Calculated properties

LDA gives YGa2 [P6/mmm] a V/N of 19.6 A^3/atom. When YGa2 (P6/mmm) is measured, the volume is 21.10 Å³/atom (diffraction).
r2SCAN gives K2Li2TiSe4 [Ibam] a V/N of 26.3 A^3/atom.